DFT results

formula & symmetry & case & method & remark & result & measured \\
\hline
ordered Hf0.5Zr0.5O2 & Pc, no. 7 & substitutional tungsten impurity at the hafnium site paired with a substitutional lanthanum impurity at the hafnium site, ordered alloy & DFT-r2SCAN & - & metastable (2−/3−) charge transition level above the VBM 4.07 eV & - \\
TiTa4N6 & P6322 & - & DFT-r2SCAN & - & net magnetization 0.0 Bohr magnetons per atom & - \\
BaCrRuP2 & I-4m2 & - & DFT-r2SCAN & metallic, and in good metals electrons carry most of the heat & B/G ratio 1.82; longitudinal sound velocity 4.93 km/s; transverse sound velocity 2.77 km/s; average sound velocity 3.09 km/s; Debye temperature 338 K; minimum lattice thermal conductivity 0.79 W/m-K & - \\
LaScNi2Sn2 & P-3m1 & at 1 GPa & DFT (LDA) & - & D(E) averaged from about 0.2 eV below to about 0.2 eV above EF 0.512 states/eV per atom & - \\
TiMoCu & P4/nmm, no. 129 & - & DFT-r2SCAN & - & formation energy per atom -0.2 eV atom⁻¹ & - \\
TiAuAl & P63/mmc, no. 194 & - & DFT-r2SCAN & - & shear elastic modulus 63 GPa; modulus of elasticity in tension 164 GPa & - \\
Ca2ZrO4 & Pbam & holes & r2SCAN + spin-orbit coupling & - & max. power factor/τ (T = 300 K) 15 ×10¹⁰ W/(m K² s); max. power factor/τ (T = 600 K) 24 ×10¹⁰ W/(m K² s); max. power factor/τ (T = 900 K) 27 ×10¹⁰ W/(m K² s) & - \\
high-temperature LaBO3 & - & - & DFT-r2SCAN & - & shear elastic modulus 44.9 GPa; modulus of elasticity in tension 119 GPa; ν 0.32; volumetric mass density 5.11 g/cm³; K 98.8 GPa; universal anisotropic index 1.6 & density = 5.06 g/cm³ (high-temperature monoclinic, directly measured density) \\
ordered Rb0.5K0.5LiTe & P4mm, no. 99 & - & DFT-PBEsol & doubtful & direction-averaged hole mass mh (harmonic mean) 0.762 mₑ & - \\
manganese(II) oxide (100) covered by lead(111) & - & - & r2SCAN+rVV10 & this method failed a lab check: work of separation & work per unit area to separate the interface into two free surfaces 0.714 J m-2 & - \\
Li3PSe4 & Pmn21, no. 31 & - & rMS-RPBEl & doubtful & electron band mass 0.71 mₑ & - \\
LuGa3 & Pm-3m & - & HISS & - & D(E) averaged from about 0.4 eV below to about 0.4 eV above EF 0.349 states/eV per atom & - \\
RuGa3 & P42/mnm, no. 136 & substitutional carbon impurity at the gallium site, multiplicity 4, Wyckoff letter c, fractional position 0, 0.5, 0 & r2SCAN with HSE06 band edges & further charges may be stable & (+/0) charge transition level above the VBM 0.79 eV; donor ionization energy (+/0) 0.01 eV & - \\
Li7Ba2 & R-3m, no. 166 & - & DFT-r2SCAN & - & D(EF) 0.65 per eV per atom & - \\
ReWSe2Te2 & P3m1, no. 156 & - & DFT (LDA) & doubtful: it includes the strain energy of another functional's geometry & formation energy per atom -0.1 eV atom⁻¹ & - \\
Ti3PdO & Cmcm, no. 63 & - & DFT-r2SCAN & - & reflectance at a wavelength of 450 nm 52 %; reflectance at a wavelength of 550 nm 57 %; reflectance at a wavelength of 633 nm 61 %; reflectance at a wavelength of 650 nm 61 % & - \\
rhombohedral alite (Ca3SiO5) & - & self-trapped electron & DFT-r2SCAN & The perfect crystal gains by a distortion that a defect or a carrier set off in another calculation, so it is probably unstable at 0 K, and these numbers are for the undistorted form; no self-trapped carrier was found & trapping energy 0.00 eV & - \\
ZrNb2Fe9 & R-3m, no. 166 & - & DFT-r2SCAN & - & Zr-4d N(EF) per eV per Zr atom 0.37; Nb-4d N(EF) per eV per Nb atom 1.33; Fe-3d N(EF) per eV per Fe atom 0.43 & - \\
Sr3Ag4Au2 & C2/m, no. 12 & - & DFT-r2SCAN & - & theoretical Eg 0.0 eV & - \\
MgAl2O4 spinel & Fd-3m, no. 227 & substitutional fluorine impurity at the oxygen site, in the growth limit that most favours this defect & r2SCAN with HSE06 band edges & further charges may be stable & formation energy for EF in the middle of the band gap -0.32 eV & - \\
BaPbAl4S8 & P422, no. 89 & - & PET-MAD-S 1.6 (machine-learned potential) & - & shear modulus (VRH average) 22.34 GPa; isotropic Young's modulus in the Voigt–Reuss–Hill (VRH) scheme 56.02 GPa; Γ-point frequency of the computational cell's topmost phonon branch 518.3 cm^-1; ΔH_mix relative to BaAl2S4 (P4/nbm) and PbAl2S4 (P4/nbm) 7.050 meV/atom; Poisson's ratio (Voigt–Reuss–Hill average) 0.254; polycrystalline P-wave velocity 4.448 km/s & - \\
Ga3NP2 & Imm2, no. 44 & +1.6% biaxial strain parallel to (001) & AM05 & - & theoretical minimum vertical band gap 0.361 eV & - \\
eta-AuSn4 & Ccce, no. 68 & -0.8% biaxial strain parallel to (001) & DFT-r2SCAN & - & length of lattice vector a 6.438 angstrom; lattice parameter b 11.94 angstrom; c 6.574 angstrom; volumetric mass density 8.834 g/cm³; average nearest-neighbour interatomic distance 2.883 angstrom; distance from gold to the closest atom in its first coordination shell 2.883 angstrom & AuSn4 (Ccce): a = 6.516 Å (298 K, Bond X-ray diffractometry, on the paper's own axes); unstrained AuSn4 (Aea2): density = 8.931 g/cm³ (297.8 K, specific gravity of alloy at this composition) \\
Ag2SbAsSe4 & Imma & - & DFT-r2SCAN & - & stiffness matrix element C11 97.9 GPa; stiffness matrix element C12 57.2 GPa; stiffness matrix element C13 43.8 GPa; stiffness matrix element C22 93.7 GPa; stiffness matrix element C23 49.2 GPa; stiffness matrix element C33 111 GPa & - \\
Ga4GeSb2Se & I-42m & S substituting for Sb, 1 in 10 & DFT-r2SCAN & doubtful & ΔE_sub -0.5 eV & - \\
PdSe2 & Pbcn, no. 60 & - & DFT-r2SCAN & - & Pd-4d N(EF) per eV per Pd atom 0.60; Se-4p N(EF) per eV per Se atom 0.50 & - \\
Cs2SnI6 & Fm-3m, no. 225 & lattice parameters and atomic positions from r2SCAN+rVV10 & G₀W₀@r2SCAN & - & theoretical Eg 1.7 eV & - \\
Y2NiPt4Si3 & P-4m2, no. 115 & - & DFT-r2SCAN & - & Im ε_inter at ħω = 3 eV 9.3; Im ε_inter at ħω = 5 eV 8.6 & - \\
FrNiAlF6 & Imma, no. 74 & at T = 600 K & r2SCAN+U & - & 50% quantile of the κL-weighted phonon frequency distribution 117 cm^-1; 90% quantile of the κL-weighted phonon frequency distribution 501 cm^-1 & - \\
Li3Cr3GeO8 & R-3m, no. 166 & - & r2SCAN+U & - & maximum local spin magnetic moment μ_spin within a sphere 2.44 μB & - \\
CoPt7 & Fm-3m, no. 225 & - & DFT-r2SCAN & - & Co RMS displacement per axis at 0 K 0.044 angstrom; Pt RMS displacement per axis at 0 K 0.029 angstrom & - \\
Mn2Bi3 & R-3c & - & HSE12 & - & net magnetization 1.5 Bohr magnetons per atom & - \\